formula & space group & system & theory & atomic volume [Å^3/atom] & experiment \\
\hline
shandite-type Ni$_3$S$_2$Sn$_2$ & R$\bar{3}$m, no. 166 & +0.75% equibiaxial strain in (0001) & DFT-r2SCAN & 16 & unstrained Ni3S2Sn2 (R-3m): volume = 16.25 Å³/atom (diffraction) \\